Computed values

Within r²SCAN, Cu₄SnP₁₀ (#160) is found to have a specific heat capacity at 300 K of 0.471 kJ/(kg K).
DyWC₂ (#62) was studied in r²SCAN, where its volume per atom equals 13.0 A^3/atom.
double perovskite Ba₂MnMoO₆ (#225) was studied in r²SCAN, where its theoretical density equals 6.32 g cm⁻³, its ΔE vs. competing phases equals -17 meV atom⁻¹ and its atomisation energy per atom equals 5.68 eV atom⁻¹.
Within r2SCAN+rVV10, HfSe3 (P21/m) is found to have an E_vac − E_CBM (monolayer) of 4.86 eV, a monolayer thickness between outermost atomic centers of 6.16 Å, a centre-to-centre layer separation in the crystal of 9.38 Å and a shortest interlayer contact of 3.88 Å.
Within r2SCAN+rVV10, SrInBi (#156) is found to have an E above hull of 89 meV atom⁻¹, an atomisation energy per atom of 3.02 eV atom⁻¹, a theoretical density of 6.62 g cm⁻³ and a ΔEf with SOC of -0.632 eV atom⁻¹.
Na3POS3 (Cmc21) was studied in r²SCAN, where its shear modulus equals 14.7 GPa, its Young's modulus E equals 37.8 GPa, its Poisson's ratio σ equals 0.29, its theoretical density equals 2.17 g cm⁻³, its bulk modulus (K) equals 29.9 GPa and its universal elastic anisotropy index equals 0.50.
In the lab, SiAs2 (Pa-3) shows a = 6.023 Å (diffraction). Within B3LYP, pyrite-type SiAs₂ is found to have an a-axis lattice constant of 6.149 Å.
K2Au2SeS (Pmc21) was studied in HSE12, where its computed bandgap equals 3.24 eV.
Within r2SCAN+rVV10, Hg4CdS5 (P3m1) is found to have a density of states at the Fermi energy including spin-orbit interaction of 0.009 per eV per atom.
La3BiN (Pm-3m) was studied in r2SCAN+rVV10, where its imaginary part of the interband dielectric function at 3 eV equals 11 and its imaginary part of the interband dielectric function at 5 eV equals 9.7.
HgTa₂O₆ (#60) was studied in Boltzmann equation in the hybrid HSE06, where its relative coherence contribution to the lattice thermal conductivity at 300 K (BTE, HSE06) equals 24.66 %, its highest-to-lowest directional ratio of lattice thermal conductivity κl at 300 K obtained by solving the BTE with HSE06 equals 1.48, its lowest principal lattice thermal conductivity κ_lat at T = 300 K with the HSE06 hybrid functional equals 1.98 W m⁻¹ K⁻¹, its phonon ⟨Γ/ω⟩ at 300 K (HSE06, BTE) equals 3.27 % and its average lattice thermal conductivity at 300 K from the Boltzmann transport equation (HSE06) equals 2.61 W m⁻¹ K⁻¹.
Within r2SCAN shifted to the HSE06 gap, β-LiGaO₂ is found to have a photon energy at which the direct absorption coefficient reaches 1 μm⁻¹ of 5.13 eV, a computed absorption edge offset above Eg of 0.04 eV, a photon energy at which the direct absorption coefficient reaches 10 μm⁻¹ of 5.56 eV, a coefficient of direct absorption for 589 nm light of 0.00 per μm and an ideal solar cell efficiency for a 0.5 μm thick absorber with direct absorption only of 0.0 %.
Tl2AgNbSe4 (Fddd) was studied in r2SCAN+rVV10, where its Vzz at the Tl nucleus equals -3.65 ×10²¹ V/m², its asymmetry parameter of the electric field gradient at Tl equals 0.92, its Vzz at the Ag nucleus equals -4.43 ×10²¹ V/m², its asymmetry parameter of the electric field gradient at Ag equals 0.41, its Vzz at the Nb nucleus equals 1.66 ×10²¹ V/m² and its asymmetry parameter of the electric field gradient at Nb equals 0.94.
Within r²SCAN, Hf₃NbO (#221) (remark: has imaginary modes) is found to have a lowest phonon frequency ω_min (imaginary shown as negative) of -33 1/cm and an ω_max of 501 1/cm.
Within r2SCAN + SOC, CrFeRu₂ (#123) is found to have a spin magnetization μ₀M of 0.18 T.
Within r²SCAN, W₂FeIr₉ (#123) is found to have a logarithmic volume derivative of the magnetic moment of 0.38 and a bulk modulus (K) of 344 GPa.
ScMnAl5 (P4/mmm) was studied in r²SCAN (remark: With all its spins parallel, the crystal lies 12 meV per spin above this order in r2SCAN, which is far less than in the model. So its spins don't follow the model, and none of these values can be relied on), where its mean-field critical temperature equals 470 K.
LaY₇O₁₂ (#15) was studied in r²SCAN, where its static k value equals 13.8.
Within r²SCAN, YZrRu₂ (#123) is found to have a Vzz at the Y nucleus of 2.74 ×10²¹ V/m², an asymmetry parameter of the electric field gradient at Y of 0.00, a Vzz at the Zr nucleus of -2.33 ×10²¹ V/m², an asymmetry parameter of the electric field gradient at Zr of 0.00, a magnitude of the Zr quadrupole coupling constant of 9.93 MHz and a highest ν_NQR(Zr) of 2.98 MHz.
Within r2SCAN+rVV10 with HSE06 band edges, CuNbO₃(110) (C2/m) with a GaSb(110) (F-43m) overlayer is found to have a valence band offset of GaSb with respect to CuNbO₃ of 1.69 eV and a conduction band offset of GaSb with respect to CuNbO₃ of 0.0672 eV.
Within GGA-PBEsol, Ba₂AgSb (#225) is found to have a computed Eg^dir of 0.529 eV.
Ga₂PbBr₆ (#146) ((0001)-plane biaxial strain: -4.5%) was studied in GLLB-SC, where its computed Eg^dir equals 4.332 eV.
Within r²SCAN, the rhodium–titanium anti-site defect pair in Ti₃RhN (#63) (charge: 0) is found to have a swap energy ΔE_swap for two nearby atoms of 3.18 eV.
WP (P-6m2) was studied in GGA-PBEsol, where its DOS near EF (about ±0.4 eV) equals 0.388 states/eV per atom, its Hill shear modulus equals 151.1 GPa, its VRH Young's modulus equals 379.5 GPa, its C11 equals 392.0 GPa, its C12 equals 146.7 GPa and its C13 equals 188.8 GPa.